In the lab, C23H12F3NO6S4 (P-1) at ambient pressure shows a volume of 12.19 Å³/atom (300 K, diffraction). At the HSE06+D3(BJ) level, C$_{23}$H$_{12}$F$_{3}$NO$_{6}$S$_{4}$ [P-1, No. 2] (at p = 2 GPa) (remark: doubtful: the cell isn't fully relaxed) shows an average volume per atom of 10.0 Å3/atom. At the r2SCAN level, Zr$_{6}$CoBi$_{2}$ [P-62m, No. 189] shows an electronic density of states at the Fermi level N(E$_{F}$) of 0.66 per eV per atom. At the r2SCAN level, RuLa2Ba4SbO12 [C2/m, monoclinic] (300 K) shows a 3rd-order/2nd-order force ratio in percent for thermal displacements with classical statistics of 15, a % of heat-carrying phonon scattering from 4ph processes of 20 and a wave-like tunneling share of κ$_{L}$ in percent of 31. At the r2SCAN level, AgPdO3 [Cmmm] shows a real part of the relative permittivity at 633 nm of 8.1 and an imaginary part of the dielectric function at 633 nm of 11. According to HSE06, Ti on Zr's site next to interstitial F in monoclinic ZrO2 [P21/c] (remark: the host may rearrange around Ti_Zr–F_i(0); Ti_Zr–F_i can rearrange into a lower defect) has a net spin moment at charge 0 of 1 μ_B. At the r2SCAN+U level, KLiPu$_{2}$O$_{4}$ [Cmcm, No. 63] shows a Li NQCC (absolute value) of 0.089 MHz and a position of the highest-frequency peak in the lithium NQR spectrum of 0.049 MHz. According to r2SCAN and r2SCAN+rVV10, Al(OH)$_{2}$Cl·2H$_{2}$O [C2/c, No. 15] has a static dielectric constant ε$_{0}$ of 4.8. At the r2SCAN level, MnCu3Al4 [P4/mmm] shows a shortest Cu–Al distance of 2.54 Å and a shortest Mn–Al distance of 2.63 Å. At the r2SCAN level, MgAl2SiN4 [I-42m] shows a root-mean-square displacement of Mg along one axis at 0 K of 0.047 Å, a root-mean-square displacement of Al along one axis at 0 K of 0.042 Å, a root-mean-square displacement of Si along one axis at 0 K of 0.038 Å and a root-mean-square displacement of N along one axis at 0 K of 0.048 Å. According to r2SCAN+rVV10, KLaSiS$_{4}$ [P2$_{1}$, No. 4] (remark: without LO-TO splitting) has an ω$_{max}$(Γ) of 564 cm⁻¹. As measured, Rh2MnSn (Fm-3m) has a = 6.252 Å (L21, 298 K). At the r2SCAN level, full-Heusler Rh$_{2}$MnSn shows a cell length a of 6.258 Å. According to r2SCAN, HfRh$_{6}$Ga$_{5}$ [Cmmm, No. 65] has a principal EFG component V$_{zz}$ at the Hf site of 1.15 ×10²¹ V/m², a η$_{Q}$(Hf) of 0.41, a Hf NQCC (absolute value) of 93.9 MHz and a position of the highest-frequency peak in the hafnium NQR spectrum of 19.8 MHz. According to PET-OMat-S (machine-learned potential), Y$_{3}$PS$_{2}$ [P-3m1, No. 164] has a C$_{44}$ of 70.57 GPa, a Hill-averaged Poisson ratio of 0.270, a polycrystalline longitudinal sound velocity of 5.724 km s⁻¹, an aggregate shear-wave velocity V$_{S}$ of 3.214 km s⁻¹ and a θ$_{D}$ from the mean sound velocity of 381.8 K. At the r2SCAN level, Pd$_{8}$AuAl$_{2}$ [C2/m, No. 12] shows an ε″ (interband, 3 eV) of 10 and an ε″ (interband, 5 eV) of 5.0. At the r2SCAN+U level, Na$_{3}$FeO$_{4}$ [P2/c, No. 13] shows a Fe 3d electron count per atom (filled states) of 5.6, an occupied Fe 3d band center relative to the valence band maximum of -4.99 eV, an O 2p electron count per atom (filled states) of 5.0 and an occupied O 2p band center relative to the valence band maximum of -1.83 eV. According to r2SCAN, LaBi$_{3}$Ti$_{3}$O$_{12}$ [Pc, No. 7] has a c-axis electron effective mass of 0.62 m₀ and an electron mass parallel to the b-axis of 0.67 m₀. According to HSE06, Sr$_{8}$Te$_{3}$SeH$_{8}$ [C2/m, No. 12] has a calculated E$_{gap}$ of 2.48 eV. According to r2SCAN, CsRbH$_{2}$I$_{4}$ [I422, No. 97] has a cell length a of 8.305 Å, a unit-cell parameter c of 9.454 Å, a ρ of 3.708 g/cm3 and an average nearest-neighbour interatomic distance of 2.412 Å. According to r2SCAN, ScPtGaSi [Amm2] has a principal EFG component V$_{zz}$ at the Ga site of 3.17 ×10²¹ V/m², a η$_{Q}$(Ga) of 0.41, a Ga NQCC (absolute value) of 13.1 MHz, a position of the highest-frequency peak in the gallium NQR spectrum of 6.73 MHz and a principal EFG component V$_{zz}$ at the Si site of 1.32 ×10²¹ V/m². According to r2SCAN, BaSc$_{2}$S$_{4}$ [Pnma, No. 62] (calculated at 600 K) has a 3rd-order/2nd-order force ratio in percent for thermal displacements with classical statistics of 24, a % of heat-carrying phonon scattering from 4ph processes of 7 and a wave-like tunneling share of κ$_{L}$ in percent of 19. At the PBEsol+D3 level, Cd$_{7}$STe$_{6}$ [I-4m2, No. 119] shows a directional harmonic mean hole mass ⟨1/m$_{h}$*⟩⁻¹ of 0.152 m₀. At the r2SCAN level, BaSr3Ag [Pm-3m] shows a principal EFG component V$_{zz}$ at the Ba site of 0.00 ×10²¹ V/m² and a principal EFG component V$_{zz}$ at the Ag site of 0.00 ×10²¹ V/m². At the PBEsol level, ordered Ga$_{0.5}$Al$_{0.5}$N [P4/mmm, No. 123] (under uniaxial strain of +1.5% in the [100] direction) (remark: without LO-TO splitting) shows an ω$_{max}$(Γ) of 651 cm⁻¹. At the r2SCAN level, 4Hc-TaSe$_{2}$ [P6$_{3}$mc, No. 186] (under biaxial strain of +1% in the (0001) plane, other dimensions fixed) shows an electronic density of states near the Fermi level (within about 0.4 eV) of 0.646 states/eV per atom. At the r2SCAN level, Sc3Zr3CuTe2 [P-62m] shows an average volume per atom of 22.0 Å3/atom. At the HSE06 level, $\mathrm{Ta_{La}}$ in a-O-La-Al (20 at.% La and 20 at.% Al, balance O) (remark: this method missed its lab check; a learned potential made the glass) shows a standard deviation over sites of the vertical charge transition level above the VBM, charge +1 to +2 of 0.45 eV, a standard deviation over sites of the vertical charge transition level above the VBM, charge 0 to +1 of 0.72 eV and a standard deviation over sites of the vertical charge transition level above the VBM, charge -1 to 0 of 0.30 eV. At the HSE06 level, Mg$_{6}$Al$_{2}$O$_{9}$ [P-31m, No. 162] shows a calculated E$_{gap}$ of 6.69 eV. At the sX-LDA level, PbSeS [Pmn2$_{1}$, No. 31] (remark: doubtful: the cell and its end members may not have kept one structure) shows an enthalpy of mixing ΔH$_{mix}$ from the Pnnm end members PbSe$_{2}$ and PbS$_{2}$ of 11.09 meV/atom. At the r2SCAN level, VCrRuGe [F-43m, No. 216] shows a lightness (L*) of 79, a CIELAB a* (+ red, − green) of 2, a yellowness (b*) of -5 and a CIELAB chroma C* of 5. At the r2SCAN level, Fe$_{3}$Mn$_{2}$Pt$_{4}$Cu$_{3}$ [P2/m, No. 10] shows an electronic density of states near the Fermi level (within about 0.4 eV) of 0.606 states/eV per atom, a spin polarisation of the electronic states near the Fermi level of -18.57 % and a largest local spin magnetic moment μ$_{spin}$ of 3.783 μ_B. At the r2SCAN+rVV10 level, FrZnI$_{3}$ [Cmc2$_{1}$, No. 36] shows a √⟨u_a²⟩ of I at 298 K of 0.172 Å, a root-mean-square displacement of iodine atoms along b at 298 K of 0.205 Å and a u$_{rms}$ of I along c at 298 K of 0.168 Å. At the vdW-DF-cx level, K$_{4}$ZnSb$_{2}$ [R-3m, No. 166] (remark: doubtful) shows a directional harmonic mean hole mass ⟨1/m$_{h}$*⟩⁻¹ of 1.666 m₀.